We ran DFT-LDA on trigonal WHfS2Se2 [P-3m1] and found that its formation energy is -1.07 eV per atom.
We ran WC on cubic Ir4YCa [F-43m] and found that its formation energy is -0.63 eV per atom.
We ran r2SCAN+rVV10 on La2AuSe [Cmcm] and found that its formation energy is -1.53 eV per atom.
When monoclinic SnNi5 [C2/m] is calculated with HSE06 hybrid DFT, the formation energy is 0.02 eV per atom.
We ran DFT-LDA on pilsenite (Bi4Te3) [R-3m] and found that its formation energy is -0.16 eV per atom.
We ran MACE-MPA-0+D3(BJ) (machine-learned potential) on orthorhombic SbInO3 [Pna21] and found that its formation energy is -1.61 eV per atom.
In the lab, BaTiO3 (P4mm) shows a formation enthalpy of -1659.8 kJ/mol (298 K). We ran DFT-LDA on cubic BaTiO3 [Pm-3m] and found that its formation energy is -3.50 eV per atom.
When monoclinic AcNdK2Te4 [P2/m] is calculated with r2SCAN+rVV10, the formation energy is -1.71 eV per atom.
When rhombohedral Sn3CaCl8 [R-3m] is calculated with r2SCAN+rVV10, the formation energy is -1.54 eV per atom.
We ran r2SCAN+rVV10 on Tl2HgSnS4 [I-42m] and found that its formation energy is -0.43 eV per atom.
We ran PET-MAD-S 1.6 (machine-learned potential) on TaNb3 [P2/m] and found that its formation energy is 0.00 eV per atom.
When monoclinic C8H7BrO3 [P21/c] is calculated with r2SCAN+rVV10, the formation energy is -0.33 eV per atom.
When triclinic C30H22N8O2 [P-1] is calculated with r2SCAN+rVV10, the formation energy is -0.03 eV per atom.
We ran r2SCAN meta-GGA on trigonal Mg2CaBaGe2 [P-3m1] and found that its formation energy is -0.59 eV per atom.
Experiment gives CaAl2O4 (orthorhombic) a formation enthalpy of -2326 kJ/mol. We ran r2SCAN meta-GGA on CaAl2O4 [P21/m] and found that its formation energy is -3.34 eV per atom.
When hexagonal Ta4PdS8 [P63/mmc] is calculated with r2SCAN meta-GGA, the formation energy is -1.13 eV per atom.
When tetragonal NiFeYP2 [I-4m2] is calculated with r2SCAN meta-GGA, the formation energy is -0.98 eV per atom.
Measurements on Ca2V2O7 (P-1) find a formation enthalpy of -3083 kJ/mol, or -2.905 eV/atom (298 K, Kubaschewski's thermochemical tables). We ran DFT-LDA on monoclinic Ca2V2O7 (calcium pyrovanadate) [C2/m] and found that its formation energy is -3.03 eV per atom.
When orthorhombic C7Br9N [Fdd2] is calculated with MS1 (remark: doubtful: it includes the strain energy of another functional's geometry), the formation energy is 0.19 eV per atom.
We ran r2SCAN meta-GGA on cubic Zn3NaRb4F12 [Im-3m] and found that its formation energy is -2.75 eV per atom.
When rhombohedral Zr2BBr2 [R-3m] is calculated with r2SCAN+rVV10, the formation energy is -1.35 eV per atom.
We ran r2SCAN meta-GGA on tetragonal Co2Fe [P4/mmm] and found that its formation energy is -0.14 eV per atom.
When orthorhombic MgCuRbTe2 [Cmme] is calculated with r2SCAN+rVV10, the formation energy is -0.80 eV per atom.
When TlBiBr4 [C2/c] is calculated with r2SCAN+rVV10, the formation energy is -0.84 eV per atom.
We ran r2SCAN meta-GGA on tetragonal AlGa3Rh4La2 [P-4m2] and found that its formation energy is -0.90 eV per atom.
When tetragonal Ir2TaZrLa [I-4m2] is calculated with r2SCAN meta-GGA, the formation energy is -0.78 eV per atom.
When La4AuGe3 [Pmm2] is calculated with r2SCAN meta-GGA, the formation energy is -0.91 eV per atom.
When CuAl3P2Se2 [P-4m2] is calculated with HSE06 hybrid DFT, the formation energy is -0.77 eV per atom.
When monoclinic NbTiTe3 [Cm] is calculated with r2SCAN+D4, the formation energy is -0.66 eV per atom.
We ran r2SCAN meta-GGA on monoclinic AlZnV3TiC2 [Cm] and found that its formation energy is -0.59 eV per atom.
We ran HSE06+D3 on tetragonal In2SiTe [I-42d] and found that its formation energy is -0.07 eV per atom.
When monoclinic TaGeSi [C2/m] is calculated with SCAN (remark: doubtful: it includes the strain energy of another functional's geometry), the formation energy is -0.25 eV per atom.